At the r2SCAN+rVV10 level, Ag3InCl8 [#12] shows a spontaneous magnetization of 0.030 T and a spin polarization ratio at the Fermi level of -27 %.
According to r2SCAN meta-GGA, K4Np3MoO12 [#229] has a spontaneous magnetization of 0.12 T.
According to r2SCAN meta-GGA, EuNiIn2 [#63] has a spontaneous magnetization of 0.94 T and a spin polarization ratio at the Fermi level of 48 %.
At the r2SCAN meta-GGA level, MgNi15Sn4 [#123] shows a spontaneous magnetization of 0.11 T and a spin polarization ratio at the Fermi level of -63 %.
At the r2SCAN meta-GGA level, SrCuZnF6 [#5] shows a spontaneous magnetization of 0.095 T.
According to r2SCAN+rVV10, Tl3NpSn2Se6 [#12] has a spontaneous magnetization of 0.095 T and a spin polarization ratio at the Fermi level of -17 %.
According to r2SCAN+U, ZnFeCrO4 [#74] has a spontaneous magnetization of 0.32 T.
At the r2SCAN meta-GGA level, Y6Cu2C [#14] shows a spontaneous magnetization of 0.045 T and a spin polarization ratio at the Fermi level of 1 %.
According to r2SCAN+rVV10, Cs3ScU2Te6 [C2/m] has a spontaneous magnetization of 0.15 T.
According to r2SCAN meta-GGA, Y8Se [#189] has a spontaneous magnetization of 0.006 T and a spin polarization ratio at the Fermi level of 2 %.
At the r2SCAN+U+rVV10 level, C14H28CoNa2O20 [#2] shows a spontaneous magnetization of 0.063 T.
According to r2SCAN+rVV10, CuNiMnTe3 [#11] has a spontaneous magnetization of 0.25 T and a spin polarization ratio at the Fermi level of 28 %.
In the lab, EuCuAs (P63/mmc) shows a saturation moment per atom of 2.347 μB (hexagonal BeZrSi-type, single crystal, in a saturating field, 2 K, magnetometry). According to r2SCAN meta-GGA, EuCuAs [#194] has a spontaneous magnetization of 1.29 T and a spin polarization ratio at the Fermi level of 97 %.
At the r2SCAN meta-GGA level, Ba3EuNb2O9 [#164] shows a spontaneous magnetization of 0.36 T and a spin polarization ratio at the Fermi level of 96 %.
According to r2SCAN meta-GGA, VNiRhIr [#47] has a spontaneous magnetization of 0.14 T and a spin polarization ratio at the Fermi level of -17 %.
At the r2SCAN meta-GGA level, ZrTa2Mn3 [#123] shows a spontaneous magnetization of 0.051 T and a spin polarization ratio at the Fermi level of -57 %.
At the r2SCAN meta-GGA level, La2YNi [#63] shows a spontaneous magnetization of 0.045 T and a spin polarization ratio at the Fermi level of 0.0 %.
According to r2SCAN+U, Cu2F3 [#44] has a spontaneous magnetization of 0.19 T and a spin polarization ratio at the Fermi level of -100 %.
According to r2SCAN meta-GGA, La2Zn2In [P4/mbm] has a spontaneous magnetization of 0.033 T and a spin polarization ratio at the Fermi level of -12 %.
At the r2SCAN+rVV10 level, Cs2CePa2Se6 [#12] shows a spontaneous magnetization of 0.12 T and a spin polarization ratio at the Fermi level of 100 %.
According to r2SCAN meta-GGA, Eu2PdH4 [#62] has a spontaneous magnetization of 1.72 T.
At the r2SCAN meta-GGA level, A15 Nb3Ge [Pm-3n] shows a spontaneous magnetization of 0.087 T and a spin polarization ratio at the Fermi level of -9 %.
According to r2SCAN meta-GGA, Cu6FeSnS8 [#216] has a spontaneous magnetization of 0.082 T and a spin polarization ratio at the Fermi level of 45 %.
According to r2SCAN meta-GGA, FeCo2Ir [#123] has a spontaneous magnetization of 1.87 T and a spin polarization ratio at the Fermi level of -64 %.